{"formula": "Na5NbO5", "sg": "C2/c", "xc": "DFT (r2SCAN)", "ΔEf [eV per atom]": -2.15}
{"formula": "Mg3HgSe4", "sg": "P-43m", "xc": "DD-RSH-CAM with spin-orbit coupling", "offset of the lowest direct gap above the band gap calculated with DD-RSH-CAM [eV]": 0.00}
{"formula": "Li2CuTaTe4", "sg": "P-42m", "case": "temperature: 300", "xc": "Boltzmann equation in the hybrid HSE06", "average κL at room temperature (HSE06, BTE) [W/(m·K)]": 2.91, "min. principal κL (300 K, BTE, HSE06) [W/(m·K)]": 1.98, "max-to-min anisotropy ratio of the phonon thermal conductivity at room temperature from HSE06 BTE calculations": 2.41, "average frequency-normalised phonon broadening at room temperature at the HSE06 level [%]": 2.6, "κC/(κP + κC) at room temperature (phonon BTE, HSE06) [%]": 1.25}
{"formula": "Cd2OS", "sg": "I-42d", "xc": "hybrid DFT (HSE06)", "optical permittivity ε_opt": 5.23, "refractive index n": 2.29, "birefringence δ": 0.017, "below-bandgap Fresnel reflectance": 0.153, "optical polarizability [Å³ per formula unit]": 11.3}
{"formula": "BaPb2SnBr8", "sg": "P2/m", "xc": "r2SCAN+rVV10", "effective mass of holes in a direction inclined at 10° to [101] [m₀]": 0.60, "m*h,b [m₀]": 0.83, "effective mass of holes in a direction inclined at 10° to [10−1] [m₀]": 2.4}
{"formula": "CsTbCdTe3", "sg": "Cmcm", "xc": "r2SCAN+rVV10", "zz component of the Cs electric-field-gradient tensor in its principal axis system [×10²¹ V/m²]": 3.04, "EFG asymmetry parameter η at the Cs site": 0.25, "Cs quadrupolar coupling constant CQ (absolute value) [MHz]": 0.252, "max. NQR freq. (Cs) [MHz]": 0.054, "zz component of the Cd electric-field-gradient tensor in its principal axis system [×10²¹ V/m²]": -5.06, "EFG asymmetry parameter η at the Cd site": 0.41}
{"formula": "La4SBr5", "sg": "C2/m", "xc": "r2SCAN+rVV10", "ΔEf [eV per atom]": -2.07}
{"formula": "Bi2Cu2ScO4Se2", "sg": "I4/mmm", "xc": "r2SCAN+rVV10", "Cu quadrupolar coupling constant CQ (absolute value) [MHz]": 9.06, "max. NQR freq. (Cu) [MHz]": 4.53, "zz component of the Sc electric-field-gradient tensor in its principal axis system [×10²¹ V/m²]": 0.18, "EFG asymmetry parameter η at the Sc site": 0.00, "Sc quadrupolar coupling constant CQ (absolute value) [MHz]": 0.982, "max. NQR freq. (Sc) [MHz]": 0.210}
{"formula": "Mg2TeSe", "sg": "I-42d", "case": "Mg vacancy", "xc": "r2SCAN+rVV10 with HSE06 band edges", "0–0 transition energy for electron capture starting from charge state -1 [eV]": 1.33, "relaxation energy for electron capture in charge state -1 [eV]": 0.43, "average phonon energy for electron capture in charge state -1 [meV]": 26, "Huang–Rhys factor S (lower bound, electron capture, q = -1)": 16.3, "classical energy barrier to non-radiative electron capture by the defect in charge state -1 [eV]": 0.47, "PL peak position for radiative electron capture by the -1 charge state [eV]": 0.90}
{"formula": "Rb4GeBr6", "sg": "R-3c", "xc": "r2SCAN+rVV10", "cell volume per atom [Å³/atom]": 35.7}
{"formula": "Mg2GaVO6", "sg": "R3", "xc": "DFT (r2SCAN)", "calculated minimum direct band gap [eV]": 2.51}
{"formula": "Na2LiHgF6", "sg": "P1", "xc": "DFT (r2SCAN)", "density of states effective mass for electrons [m₀]": 16, "Nc at room temperature [cm^-3]": 1.6e+21, "separation between the lowest conduction band and the next one of the same spin [eV]": 4.14, "separation between the spin-up and spin-down conduction band minima [eV]": 3.70, "mh* [m₀]": 4.7, "mh* (DOS) [m₀]": 3.2}
{"formula": "WPd2Cu", "sg": "R3m", "xc": "DFT (r2SCAN)", "imaginary dielectric function ε2 (interband only) at 0.5 eV": 58, "imaginary dielectric function ε2 (interband only) at 0.75 eV": 60, "imaginary dielectric function ε2 (interband only) at 1 eV": 49, "imaginary dielectric function ε2 (interband only) at 1.25 eV": 38, "imaginary dielectric function ε2 (interband only) at 1.5 eV": 29, "imaginary dielectric function ε2 (interband only) at 2 eV": 21}
{"formula": "Ca3As2F", "sg": "C2/c", "xc": "hybrid DFT (HSE06)", "calculated band-gap energy [eV]": 1.44}
{"formula": "Sc5Te8", "sg": "C2/m", "xc": "r2SCAN+rVV10", "N(EF) with SOC [per eV per atom]": 0.23}
{"formula": "Nb2B3(010)/BaSnF6(11-20)", "xc": "r2SCAN+rVV10 with HSE06 band edges", "remark": "this method failed a lab check: a barrier's change between two metals on one substrate", "barrier height ΦBn [eV]": 0.844, "barrier height ΦBp [eV]": 6.91}
{"formula": "CaPdAuSn", "sg": "F-43m", "xc": "DFT (r2SCAN)", "N(EF) with SOC [per eV per atom]": 0.39}
{"formula": "Na2CaCeSe4", "sg": "P2/m", "xc": "r2SCAN+rVV10", "energy above the ground-state hull [meV atom⁻¹]": 11, "cohesion energy [eV per atom]": 4.27, "calculated density [g/cm3]": 4.34}
{"formula": "cadmium zirconate (CdZrO3)", "sg": "Pnma", "xc": "DFT-PBEsol", "min. optical phonon freq. at Γ (imag. as negative) [cm^-1]": -35.70, "average electronic part of the relative permittivity": 5.477, "long-wavelength refractive index n∞ averaged over polarisation directions": 2.340}
{"formula": "CuAuGa2O4", "sg": "P-6m2", "case": "Cr on Cu's site, in the growth that favours it most", "xc": "r2SCAN with HSE06 band edges", "defect formation energy at mid-gap [eV]": 3.73}
{"formula": "Ca3V2O8(100) deposited on tetragonal HfO2(001)", "xc": "r2SCAN+rVV10", "work of separation per unit area [J/m2]": 1.18, "minimum interfacial distance [Å]": 2.16, "interface dipole barrier [eV]": -1.19}
{"formula": "Ba2TiS4", "sg": "P21/c", "xc": "r2SCAN+rVV10", "conduction-band effective mass [m₀]": 2.40}
{"formula": "ScPdAl4", "sg": "Cmcm", "xc": "DFT (r2SCAN)", "optical dielectric constant (real part, 633 nm)": 0.04, "dielectric loss factor ε″ at 633 nm wavelength": 29}
{"formula": "Ni13Ir3", "sg": "Amm2", "xc": "DFT (r2SCAN)", "saturation magnetization [T]": 0.77, "P(EF) [%]": -56}
{"formula": "C54 titanium disilicide", "xc": "SCAN+rVV10", "cell volume per atom [Å³/atom]": 13.9, "expt.": "volume = 14.14 Å³/atom (diffraction)"}
{"formula": "Tl2GeTeO6", "sg": "R3", "xc": "r2SCAN+rVV10 shifted to the HSE06 gap", "long-wavelength refractive index": 2.08, "optical permittivity ε_opt": 4.33, "refractive index n (λ = 589 nm)": 2.17, "zero-frequency electronic birefringence Δn(0)": 0.022, "double refraction for 589 nm light": 0.024, "Abbe number Vd": 16}
{"formula": "CsKBe2Br6", "sg": "Cm", "xc": "DFT-PBEsol", "conduction-band effective mass [m₀]": 0.36}
{"formula": "GdSiBO5", "sg": "P31", "xc": "DFT (r2SCAN)", "Bader partial charge averaged over Gd sites [e]": 2.29, "Bader partial charge averaged over Si sites [e]": 3.31, "Bader partial charge averaged over B sites [e]": 2.44, "Bader partial charge averaged over O sites [e]": -1.61}
{"formula": "Bi2Cu2O2TeS", "sg": "P4mm", "case": "(102) surface plane, Cu termination above O and S", "xc": "DFT (r2SCAN)", "workfunction [eV]": 3.83}
{"formula": "ordered Rb0.5Na0.5PuCl4", "sg": "P2/m", "xc": "r2SCAN+rVV10", "energy above the ground-state hull [meV atom⁻¹]": 92, "cohesion energy [eV per atom]": 4.00, "calculated density [g/cm3]": 3.97, "formation enthalpy with spin-orbit coupling [eV per atom]": -2.327}
{"formula": "LaSrZn2Sn2", "sg": "P-3m1", "xc": "DFT (r2SCAN)", "cell volume per atom [Å³/atom]": 27.4}
{"formula": "MnBO3", "sg": "C2/c", "xc": "GW (G0W0@HSE06)", "calculated band-gap energy [eV]": 2.87}